Simulation summary

When LiScIn2Cl6 [Fm-3m] is calculated with r2SCAN+rVV10, the mean atomic volume is 24.4 Å³ per atom.
We ran HSE06 on FeInRh2 [P4/mmm, No. 123] (ε_[100] = -4.5%, uniaxial) and found that its mean atomic volume is 14.8 Å³ per atom.
When Al4IrSi2Y [P4/mmm, No. 123] is calculated with PBEsol, the mean atomic volume is 17.5 Å³ per atom.
We ran HSE06 on Sb3O3(BO3) [P63/m] and found that its mean atomic volume is 20.8 Å³ per atom.
When phosphorus(V) oxide [Fdd2, No. 43] is calculated with PBEsol, the mean atomic volume is 13.0 Å³ per atom. In the lab, it shows a volume of 12.45 Å³/atom (diffraction).
When ordered Hg0.25Zn0.75Se0.75Te0.25 [R3m, No. 160] is calculated with Stillinger-Weber (force field), the mean atomic volume is 25.4 Å³ per atom.
When BaCuH6Ti [F-43m, No. 216] (ε_[111] = +1%, uniaxial) is calculated with PBEsol, the mean atomic volume is 12.0 Å³ per atom.
We ran r2SCAN on AlF6Ir [R-3, No. 148] and found that its mean atomic volume is 11.3 Å³ per atom.